Task: estimate the r2SCAN result for potassium molybdenum sulfide (K2Mo9S11) [#167].
Answer: formation energy -0.92 eV atom⁻¹

Task: estimate the r2SCAN result for strontium silicide (Sr5Si3) [#140].
Answer: intensity reflection coefficient at 450 nm 48 %, intensity reflection coefficient at 550 nm 45 %, intensity reflection coefficient at 633 nm 41 % and intensity reflection coefficient at 650 nm 40 %

Q: What does r2SCAN give for Pd8AuAl2 [Immm]?
A: The average Bader charge of Pd is -0.45 e, the average Bader charge of Au is -0.21 e and the average Bader charge of Al is 1.91 e.

Q: What does r2SCAN give for a (10-11) slab of Rb2S2 (dirubidium disulfide) [#189]?
A: The E_surf is 0.25 J/m^2.

Q: What does r2SCAN give for strontium aluminum oxide (Sr2Al6O11) [#58]?
A: The linear pressure coefficient of Eg is 54.9 meV/GPa, the theoretical band gap volume deformation potential is -6.63 eV, the theoretical direct-gap volume deformation potential aV is -6.59 eV and the K is 121 GPa.

Task: estimate the r2SCAN result for intermetallic Y5Mg24 [#217].
Answer: formation energy -0.06 eV atom⁻¹
In experiments on it, the formation enthalpy is -176.9 kJ/mol, or -0.06322 eV/atom (calorimetry).

Task: estimate the r2SCAN with spin–orbit coupling result for conduction electrons in CH3NH3AsO2·H2O [#4].
Answer: Seebeck coefficient at room temperature and a carrier concentration of 1e+18 cm⁻³ -638 uV/K, Seebeck coefficient at room temperature and a carrier concentration of 1e+19 cm⁻³ -440 uV/K, Seebeck coefficient at room temperature and a carrier concentration of 1e+20 cm⁻³ -246 uV/K and Seebeck coefficient at room temperature and a carrier concentration of 1e+21 cm⁻³ -69 uV/K

Q: What does HSE06 give for rubidium barium uranium sulfide (Rb3Ba2US6) [#12]?
A: The theoretical electronic band gap is 2.72 eV.

Task: estimate the r2SCAN+rVV10 result for potassium lanthanum bismuth sulfide (K3LaBi2S6) [#12].
Answer: energy offset between the first and second valence bands 0.11 eV

Q: What does HSE06 with spin–orbit coupling give for conduction electrons in O11 P2 Sr1 Ta2 [#166]?
A: The Seebeck coefficient at 600 K and a carrier concentration of 1e+18 cm⁻³ is -603 uV/K, the Seebeck coefficient at 600 K and a carrier concentration of 1e+19 cm⁻³ is -406 uV/K, the Seebeck coefficient at 600 K and a carrier concentration of 1e+20 cm⁻³ is -222 uV/K and the Seebeck coefficient at 600 K and a carrier concentration of 1e+21 cm⁻³ is -134 uV/K.

Task: estimate the r2SCAN result for zirconium titanium iron arsenide (Zr2TiFe4As4) [#6].
Answer: plasma frequency 1.12 eV, rms Fermi velocity ⟨v_F²⟩^(1/2) 1.47 ×10⁵ m/s, electrical resistivity times electron MFP 62.9 ×10⁻¹⁶ Ω m², smallest principal plasma frequency 0.83 eV, maximum plasma frequency 1.36 eV and ρλ product along the best axis 44.8 ×10⁻¹⁶ Ω m²

Q: What does r2SCAN with HSE06 band edges give for a F self-interstitial in yttrium tin fluoride (YSnF7) [#14]?
A: The ZPL energy for electron capture by the 0 charge state is 5.49 eV, the mean phonon energy Eph for capture of an electron by the 0 charge state is 42 meV and the luminescence band maximum for radiative capture of an electron by the defect with charge 0 is 3.36 eV.